First-principles data

[PBE0@PBE] cubic BAs, (110) plane strained biaxially by +1.2%: calculated band gap = 2.3 eV; vs measured: unstrained BAs (cubic (zinc blende), F-43m): band gap = 1.82 eV (single crystal, 300 K, UV-visible absorption)
[LDA] Pb2Ni3O2 (R-3m) (remark: doubtful: it includes the strain energy of another functional's geometry): ΔEf = -0.5 eV per atom
[r2SCAN+D4] LaO(OH) (P63mc): volume = 12 Å^3/atom
[r2SCAN+rVV10] RbCsSe (P4/nmm): net spin moment = 0.0 μB per atom